DFT results

yttrium indium fluoride (YInF6) (Fm-3m) by hybrid DFT (HSE06) => theoretical E_g 8.29 eV
YCl3 (C2/m) by PBE0 => theoretical E_g 7.22 eV
indium aluminum oxide (In2Al4O9) (P-3c1) by DFT (r2SCAN) => theoretical E_g 4.12 eV
magnesium cadmium zinc selenide (MgCdZnSe3) (P63mc), at 3 GPa by GW (G0W0@HSE06) => theoretical E_g 2.76 eV
intermetallic Cu2PtIn (P4/mmm) by DFT (r2SCAN) => theoretical E_g 0.00 eV
ordered Cd0.25Zn0.75Se (P-4m2) by hybrid DFT (HSE06) => theoretical E_g 2.01 eV [measured: Cd0.25Zn0.75Se (alloy, F-43m): band gap = 2.46 eV (film, 15 K, photoluminescence)]
LaCdGeI (R-3m), on the lattice of LaZnGeI by r2SCAN+D3(BJ) => theoretical E_g 0.66 eV
radium yttrium vanadium oxide (Ra2YV3O8) (Cmmm) by hybrid DFT (HSE06) => theoretical E_g 1.18 eV
Ba5(AsO4)2(SO4)S (Pm) by hybrid DFT (HSE06) => theoretical E_g 3.84 eV
ordered Sr0.5Ca1.5NBr (Pm) by hybrid DFT (HSE06) => theoretical E_g 3.32 eV
KMoOCl4 (P21/c) by hybrid DFT (HSE06) => theoretical E_g 2.96 eV
K2NiF4-type Ca2GeO4 (I4/mmm), +0.5% uniaxial strain along [110] by hybrid DFT (HSE06) => theoretical E_g 5.07 eV
barium copper fluoride (Ba4Cu6F19) (I23) by r2SCAN+U => theoretical E_g 0.00 eV
intermetallic Ra3Ga (P63/m) by DFT (r2SCAN) => theoretical E_g 0.00 eV
CaTe3O8 (P42/m) by DD-r2SCANH with spin-orbit coupling => theoretical E_g 4.50 eV
mercury arsenide (HgAs2) (P63/mmc) by HSE03 => theoretical E_g 0.00 eV